Computed values

According to r²SCAN+rVV10, C16H16N2O4S (P21) has a V/N of 9.3 Å³/atom.
Experimentally, La4FeSb2S10 (Pbcm) has a volume of 22.43 Å³/atom (293 K, diffraction). According to revPBE+D3, La4FeSb2S10 (Pbcm) has a V/N of 21.3 Å³/atom.
At the r2SCAN level, MgZr2Zn (P4mm) shows a V/N of 20.5 Å³/atom.
At the PBEsol level, InAl3N2As2 (P3m1) ((11-20) in-plane biaxial strain of -0.5%) shows a V/N of 17.4 Å³/atom.
At the r2SCAN level, CsAgF6 (P42/mcm) shows a V/N of 19.9 Å³/atom.
According to PBEsol, BeCd3S2Se2 (R3m) (-0.5% biaxial strain in the (10-10) plane) has a V/N of 23.4 Å³/atom.
According to r²SCAN+rVV10, Ba3Ag2Sb4 (C2/m) has a V/N of 32.9 Å³/atom.
At the r2SCAN level, SrNi2ZnF8 (Cmmm) shows a V/N of 13.0 Å³/atom.
Experiment gives Sr2MnMoO6 (P21/c) a volume of 12.81 Å³/atom (diffraction). At the r²SCAN+U level, Sr2MnMoO6 (I4/m) shows a V/N of 12.4 Å³/atom.
Measurements on InP (F-43m) find a volume of 25.27 Å³/atom (diffraction). At the r2SCAN level, InP (indium phosphide) (P63/mmc) shows a V/N of 21.1 Å³/atom.
At the PET-MAD-S 1.6 (machine-learned potential) level, Fr6Se2IBr (P-6m2) (-1% biaxial strain in the (0001) plane) shows a V/N of 58.5 Å³/atom.
Experiment gives TaS2 (Fmm2) a volume of 35.06 Å³/atom (diffraction). At the rVV10 level, 4Hb-tantalum disulfide shows a V/N of 19.8 Å³/atom.